AcH2At (space group P-3m1, trigonal) by r2SCAN+rVV10 => monolayer electron affinity χ 3.31 eV, monolayer thickness t (top to bottom atomic plane) 8.38 Å, relaxation strain of the exfoliated layer 0.0 %, interlayer spacing in the crystal 11.89 Å, shortest interlayer contact 4.29 Å
BaNi2Bi2 (space group I4/mmm, tetragonal) by r2SCAN => ε′(633 nm) -0.91, imaginary dielectric function ε2(633 nm) 11
MgCdGe2P4(101) slab (space group I-4, tetragonal), half a layer of P termination above Cd, from the bulk band edges by r2SCAN => surface ionization potential 5.1 eV
Mn2Ge3O8 (space group C2/m, monoclinic), for T = 600 K by r2SCAN+U => frequency ω at which the normalized cumulative κL of 100 nm grains reaches 50% 90 cm⁻¹, frequency ω at which the normalized cumulative κL of 100 nm grains reaches 90% 276 cm⁻¹
AlGeS (space group R-3m, rhombohedral) by HSE06 + spin-orbit coupling => ratio of a-axis electrical conductivity to relaxation time at 600 K without doping 0.0073 ×10¹⁸ per Ω m s, ratio of a-axis electrical conductivity to relaxation time at 900 K without doping 0.15 ×10¹⁸ per Ω m s, intrinsic electrical conductivity in the c direction divided by the relaxation time at 600 K 0.0012 ×10¹⁸ per Ω m s, intrinsic electrical conductivity in the c direction divided by the relaxation time at 900 K 0.024 ×10¹⁸ per Ω m s
Cs3BiV2O8 (space group P-3m1, trigonal) by r2SCAN shifted to the HSE06 gap => long-wavelength refractive index 1.96, electronic dielectric constant 3.83, refractive index at 589 nm 2.02, double refraction at long wavelengths 0.005, birefringence value (Δn) at λ = 589 nm 0.012, Abbe coefficient 23
Ti2VZnC (space group P4/mmm) by r2SCAN => EFG Vzz (C) -0.55 ×10²¹ V/m², C-site field-gradient asymmetry parameter 0.04
AgPdPtO4 (space group Imma, orthorhombic) by r2SCAN => V/N 13 Å3/atom
Dy7Ir2Te2 (space group Imm2, orthorhombic) by r2SCAN => intraband plasma frequency 1.38 eV, rms Fermi velocity ⟨v_F²⟩^(1/2) 1.83 ×10⁵ m/s, ρλ 52.9 ×10⁻¹⁶ Ω m², lowest Drude plasma frequency 0.86 eV, maximum Drude plasma frequency 2.01 eV, product of bulk resistivity and mean free path (ρ0λ) along the optimal axis 28.4 ×10⁻¹⁶ Ω m²
RhPd (space group I4_1/amd, tetragonal), uniaxial strain ε = +2% along [001] by TM => mean density of states in a window of roughly ±0.2 eV centred on EF 1.724 states/eV per atom, average Fermi velocity 2.999 10⁵ m/s, energy difference ΔE with respect to the unstrained lattice 3.470 meV per atom, tension-positive uniaxial stress 4.158 GPa
Fe2RhPd (space group P4/mmm) by r2SCAN => CIE L* 80, a* (CIELAB colour) 0.00, color parameter b* -1, C* value in CIELAB color space 1
Sr2CaO3 (space group P-3m1, trigonal) by a hybrid's calculation of manganese's light (HSE06 ΔSCF on r2SCAN+U's structure, scaled to measurement) => Eem(Mn²⁺) 2.13 eV
La3Cu4 (space group Cmcm, orthorhombic) by r2SCAN => elastic stiffness constant C11 97.5 GPa, elastic stiffness constant C12 52.3 GPa, elastic stiffness constant C13 49.9 GPa, elastic stiffness constant C22 77.6 GPa, elastic stiffness constant C23 56.6 GPa, elastic stiffness constant C33 69.7 GPa
In2HfF6 (space group P-3m1, trigonal) by r2SCAN+rVV10 => electron effective mass mn* (density of states) 0.92 m₀, effective density of states at the conduction band edge at 300 K 2.2e+19 per cm³, splitting between the lowest and second-lowest conduction bands 1.27 eV, effective mass of holes 4.7 m₀, hole DOS effective mass 6.0 m₀, 300 K effective density of valence-band states NV 3.7e+20 per cm³
GdAgGe (space group P-62m, hexagonal) by rVV10 => net magnetization 2.3 μB/atom
In2GaAlP4 (space group Cm, monoclinic) by HSE06 => Γ-point frequency of the computational cell's topmost phonon branch 426.9 cm⁻¹
Nb2CoRh5 (space group Amm2) by r2SCAN => V/N 14 Å3/atom
Mo2O3 (space group Pbcn, orthorhombic), element: Mo by PBEsol+U+V => average linear-response Hubbard U 4.53 eV, mean linear-response V (metal–ligand) 0.90 eV, PBEsol+U+V d-orbital weight at the VBM 65 %